Ti3Al in P63/mmc, at 3 GPa / PET-OMAD-S (machine-learned potential) / elastic stiffness constant C44 56.09 GPa / Poisson's ratio νH in the Hill approximation 0.333 / longitudinal wave velocity of the polycrystalline aggregate 6.258 km s⁻¹ / polycrystalline transverse sound velocity 3.134 km s⁻¹ / elastic Debye temperature θD 417.9 K [measured: Ti3Al (P63/mmc) at ambient pressure: C44 64.1 GPa (single crystal, rectangular parallelepiped resonance), Poisson's ratio 0.31 (polycrystal, 298 K), Debye temperature 495 K (polycrystal, calorimetric, specific heat)]
VWC₂ in P4̄m2, no. 115 / MACE-MPA-0 (machine-learned potential) / elastic stiffness constant C44 19.03 GPa / Poisson's ratio νH in the Hill approximation 0.429 / longitudinal wave velocity of the polycrystalline aggregate 4.957 km s⁻¹ / polycrystalline transverse sound velocity 1.746 km s⁻¹ / elastic Debye temperature θD 259.8 K
TiTaN in P3m1 / PET-OMat-S (machine-learned potential) / elastic stiffness constant C44 85.54 GPa / Poisson's ratio νH in the Hill approximation 0.299 / longitudinal wave velocity of the polycrystalline aggregate 5.866 km s⁻¹ / polycrystalline transverse sound velocity 3.139 km s⁻¹ / elastic Debye temperature θD 444.3 K
PtLi in P6̄m2, no. 187 / PET-OMAD-S (machine-learned potential) / elastic stiffness constant C44 34.63 GPa / Poisson's ratio νH in the Hill approximation 0.287 / longitudinal wave velocity of the polycrystalline aggregate 4.138 km s⁻¹ / polycrystalline transverse sound velocity 2.260 km s⁻¹ / elastic Debye temperature θD 315.7 K